Simulation summary

Zr2NiN (space group Cmcm)
functional: r2SCAN
interband ε2 (0.5 eV): 66
interband ε2 (0.75 eV): 34
interband ε2 (1 eV): 25
interband ε2 (1.25 eV): 21
interband ε2 (1.5 eV): 21
interband ε2 (2 eV): 18

trigonal InGa$_{3}$N$_{2}$As$_{2}$ (space group P3m1, #156), (11$\bar{2}$0) surface, 3.6 Å thick film
functional: r2SCAN
remark: doubtful: the cells may differ in a second way, such as a distortion that only some of them made, so their differences needn't come from the stated change
surface energy: -0.02 J/m2

Li2PbSiS4 (space group I-42m)
functional: AMSET without the carriers' screening of phonons (r2SCAN's bands fitted to HSE06's, with spin-orbit coupling)
share of polar phonons in the pure crystal's scattering of electrons at 900 K: 99 %
ratio of the best axis's peak power factor with electrons at 900 K by AMSET to the worst axis's at that doping: 1.3
peak power factor with electrons at 900 K by AMSET along the best axis: 4.4 μW/(cm K²)
conductivity with 10¹⁹ electrons per cm³ at 900 K by AMSET: 8 S/cm
mobility with 10¹⁹ electrons per cm³ at 900 K by AMSET: 5 cm²/(V s)

monoclinic Cu$_{2}$Ga$_{2}$Te$_{3}$Se (space group C2, #5)
functional: r2SCAN+rVV10
rms displacement along one axis at 298 K (Cu): 0.124 Å
rms displacement along one axis at 298 K (Ga): 0.106 Å
rms displacement along one axis at 298 K (Te): 0.099 Å
rms displacement along one axis at 298 K (Se): 0.099 Å

EuGe(PO4)2 (space group C2/m)
functional: r2SCAN
energy above hull: 17 meV/atom
cohesive energy: 5.48 eV/atom
density: 4.70 g/cm³

orthorhombic Ti$_{3}$VC$_{4}$ (space group Cmmm, #65)
functional: r2SCAN
vibrational free energy (50 K): 82 meV/atom
vibrational free energy (100 K): 82 meV/atom
vibrational free energy (200 K): 77 meV/atom
vibrational free energy (298 K): 67 meV/atom
vibrational free energy (1000 K): -137 meV/atom

monoclinic Sr$_{3}$Ta$_{2}$O$_{8}$ (space group C2/c, #15)
functional: r2SCAN
bulk modulus: 95 GPa

tetragonal Li$_{3}$Ba$_{2}$CdBi$_{4}$ (space group P$\bar{4}$m2, #115)
functional: r2SCAN+rVV10
electrons per atom (filled shells, Ba 5p): 6.0
band centre from the Fermi level (filled shells, Ba 5p): -14.14 eV
electrons per atom (filled shells, Cd 4d): 10
band centre from the Fermi level (filled shells, Cd 4d): -9.25 eV
electrons per atom (filled shells, Bi 6s): 1.8
band centre from the Fermi level (filled shells, Bi 6s): -10.75 eV

SiP (space group C2/m)
functional: HSE06+D3(BJ)
lowest optical phonon at the zone centre (negative if imaginary): 101.0 cm⁻¹

monoclinic Ba$_{2}$NiMnClF$_{7}$ (space group P2$_{1}$/m, #11)
functional: r2SCAN+U
electron effective mass: 17.00 m_e

monoclinic As$_{2}$TeO$_{8}$ (space group P2$_{1}$/c, #14)
functional: r2SCAN+rVV10
time between a hot electron's emissions of polar phonons: 4.4 fs
cooling rate of a hot electron by polar phonons: 18.228 eV/ps
mass of a hot electron: 0.534 mₑ
difference 1/ε∞ − 1/ε0 behind the cooling: 0.1425

orthorhombic BiMgTaO$_{5}$ (space group Pbca, #61)
functional: r2SCAN shifted to the HSE06 gap + spin-orbit coupling
refractive index at 589 nm (along a): 2.25
refractive index at 589 nm (along b): 2.25
refractive index at 589 nm (along c): 2.21

P-6m2 ZrTe(10-11) on I41/amd TiO2(101)
functional: r2SCAN+rVV10
remark: this method failed a lab check: work of separation
work of separation: 2.39 J/m²

rhombohedral Ag$_{2}$CdSnBr$_{6}$ (space group R3, #146), constrained to the Na$_{2}$CdSnBr$_{6}$ lattice
functional: r2SCAN
lowest optical phonon at the zone centre (negative if imaginary): 32.51 cm⁻¹
mean electronic relative permittivity: 4.783
long-wavelength refractive index (mean over directions): 2.187

orthorhombic WSSe (space group Pnma, #62)
functional: SevenNet-0 (machine-learned potential)
remark: doubtful: it includes the strain energy of another functional's geometry
formation energy: -0.74 eV/atom

Ta3Nb4Sn (space group P4/mmm)
functional: r2SCAN
states at the Fermi level per eV per atom of its element (Ta 5d): 0.80
states at the Fermi level per eV per atom of its element (Nb 4d): 0.92
states at the Fermi level per eV per atom of its element (Sn 5s): 0.074
states at the Fermi level per eV per atom of its element (Sn 5p): 0.26

orthorhombic HgCd$_{2}$S$_{3}$ (space group Cmc2$_{1}$, #36), La-on-Hg substitution
functional: HSE06
transition level above valence band (+1/0): 1.60 eV
transition level below conduction band (+1/0): 0.01 eV

B-Ta$_{2}$O$_{5}$ (space group C2/c, #15), Er-on-Ta substitution
functional: r2SCAN with HSE06 band edges
remark: further charges may be stable
emission width at 300 K (electron capture at charge -1): 0.71 eV

monoclinic Rh$_{2}$PtTi$_{2}$Al$_{2}$ (space group P2$_{1}$/m, #11), superlattice with a 2 + 2 repeat
functional: PET-OMat-S (machine-learned potential)
formation energy: -0.80 eV/atom

amorphous Si$_{18.8}$La$_{17.4}$O$_{63.8}$
functional: r2SCAN
remark: a learned potential made the glass
calculated gap with tail states: 4.412 eV

hexagonal BiSeI (space group P6$_{3}$mc, #186)
functional: PET-OMAD-S+D3(BJ) (machine-learned potential)
shear modulus (Hill average): 14.38 GPa
Young's modulus (Hill average): 36.94 GPa
elastic constant C11: 49.09 GPa
elastic constant C12: 21.77 GPa
elastic constant C13: 18.89 GPa
elastic constant C33: 41.67 GPa

beta-Mg$_{2}$Si
functional: r2SCAN
bulk over shear modulus: 1.14
longitudinal sound speed: 7.95 km/s
transverse sound speed: 5.06 km/s
mean sound speed: 5.56 km/s
Debye temperature: 598 K
minimum lattice thermal conductivity: 1.3 W/(m K)
experimental value: mean speed of sound = 5.35 km/s (resonant ultrasound), Debye temperature = 450 K (300 K)

orthorhombic Si$_{2}$N$_{2}$O (space group Cmc2$_{1}$, #36), H–H defect pair (H$_{i}$–H$_{i}$)
functional: r2SCAN
transition level above valence band (+2/0): 1.02 eV

CaCuBi (space group F-43m), (110) surface, 4.7 Å film
functional: r2SCAN
remark: doubtful: it includes the strain energy of another functional's geometry
surface energy: 0.74 J/m2